Simulation summary

Formula, Symmetry, Theory, Result, observed
orthorhombic indium sulfide, "Imm2, No. 44", DFT-HSE06, calculated band-gap energy 1.8 eV, "In2S3 (I41/amd): band gap = 2.12 eV (powder, optical characterisation)"
Sr4Cu2WMoO12, P4/m, DFT-r2SCAN, electron density-of-states effective mass 3.3 m_e; N_C (300 K) 1.5e+20 cm⁻³; energy offset of the next same-spin conduction band 0.14 eV; hole eff. mass 1.2 m_e; hole DOS effective mass 4.0 m_e; effective valence band density of states (300 K) 2e+20 cm⁻³, -
monoclinic BiSc6Te5, "C2/m, No. 12", r2SCAN+rVV10, shear modulus G 34.4 GPa; Young modulus 88.5 GPa; Poisson ratio (ν) 0.29; crystallographic density D_x 6.08 g cm⁻³; bulk modulus 68.9 GPa; elastic anisotropy index Aᵁ 2.5, -
rhombohedral LiCa3RuO6, "R-3c, No. 167", DFT-r2SCAN, electron effective mass in the ab plane 4.7 m_e; electron effective mass along the c axis 5.0 m_e, -